Crystal  Symmetry  System  Theory  Remark  Result  expt.
ScYO2  R-3m  under 12 GPa pressure  HSE06 hybrid DFT  -  lowest optical phonon at the zone centre (negative if imaginary) 146.5 cm⁻¹  -
GePBr  P63mc  at 2 GPa  r2SCAN+D3(BJ)  -  lowest optical phonon at the zone centre (negative if imaginary) -74.14 cm⁻¹  -
Sn2AuSrSi  I4mm  -  PET-OMat-S (machine-learned potential)  -  lowest optical phonon at the zone centre (negative if imaginary) 54.97 cm⁻¹  -
Ga3CuY2  Cm  -  PET-OMAD-S (machine-learned potential)  -  lowest optical phonon at the zone centre (negative if imaginary) 60.05 cm⁻¹  -
Hg3Cd2Te5  I-4m2  -  Stillinger-Weber (force field)  -  lowest optical phonon at the zone centre (negative if imaginary) 31.96 cm⁻¹  -
HfRu2In  P4/mmm  -  HSE06 hybrid DFT  -  lowest optical phonon at the zone centre (negative if imaginary) 109.3 cm⁻¹  -
titanium diselenide (TiSe2)  Pbcn  ε_biax = -2.4% in the (001) plane  GFN1-xTB (tight binding)  doubtful: it relaxed to a cell whose proportions differ from the given one's by over 8%  lowest optical phonon at the zone centre (negative if imaginary) 64.64 cm⁻¹  -
Ca8Cd3Ag  P422  -  r2SCAN meta-GGA  -  lowest optical phonon at the zone centre (negative if imaginary) 12.54 cm⁻¹  -
alpha-lithia  -  -  DFT (PBEsol)  -  lowest optical phonon at the zone centre (negative if imaginary) 443.5 cm⁻¹; mean electronic relative permittivity 2.945; long-wavelength refractive index (mean over directions) 1.716; birefringence (extraordinary less ordinary index) 0.000  electronic permittivity 2.68 (infrared reflectivity), refractive index 1.644 (cubic, at 589 nm, 298 K)
scandium sesquisulfide (Sc2S3)  R-3c  -  r2SCAN meta-GGA  -  lowest optical phonon at the zone centre (negative if imaginary) 122.0 cm⁻¹; mean lattice thermal conductivity at 300 K 6.945 W/(m K); lattice thermal conductivity across the c axis at 300 K 6.186 W/(m K); lattice thermal conductivity along the c axis at 300 K 8.463 W/(m K); mean lattice thermal conductivity at 300 K with a single isotope of each element 6.968 W/(m K)  -
AlPd  Pmmn  in the unit cell of NiAl  DFT (PBEsol)  -  lowest optical phonon at the zone centre (negative if imaginary) 115.1 cm⁻¹  -
YPt2Al3  P6/mmm  -  BLYP  -  lowest optical phonon at the zone centre (negative if imaginary) 81.90 cm⁻¹  -
Pt4Zr3P4  I-42m  -  PET-OMAD-S (machine-learned potential)  -  lowest optical phonon at the zone centre (negative if imaginary) -41.96 cm⁻¹  -
aluminum monoxycarbide (Al2CO)  I-42d  under uniaxial strain of +2% in the [100] direction  r2SCAN meta-GGA  -  lowest optical phonon at the zone centre (negative if imaginary) 273.3 cm⁻¹; mean lattice thermal conductivity at 300 K 38.32 W/(m K); lattice thermal conductivity across the c axis at 300 K 36.34 W/(m K); mean lattice thermal conductivity at 300 K with a single isotope of each element 38.38 W/(m K)  -
Bi3AsO4F4  P1  -  rVV10  -  lowest optical phonon at the zone centre (negative if imaginary) 53.41 cm⁻¹  -
wurtzite LiF  P63mc  -  DFT (PBEsol)  -  lowest optical phonon at the zone centre (negative if imaginary) 146.6 cm⁻¹; mean lattice thermal conductivity at 300 K 28.23 W/(m K); lattice thermal conductivity across the c axis at 300 K 25.88 W/(m K); lattice thermal conductivity along the c axis at 300 K 32.93 W/(m K); mean lattice thermal conductivity at 300 K with a single isotope of each element 28.44 W/(m K)  LiF (Fm-3m): thermal conductivity 11.3 W/(m K) (300 K), thermal conductivity 0.1 W/(cm K) (273 K, lattice part, isotopically pure 7Li), thermal conductivity 14.2 W/(m K) (295 K, experimental value quoted from Sirdeshmukh's Alkali Halides handbook)